Laboratory data

formula, source, cell volume V
"MgCrH10O9 (P-1, 42 atoms per cell, 296 K, diffraction)", lab-measured, "383.9 Å³, or 9.14 Å³ per atom"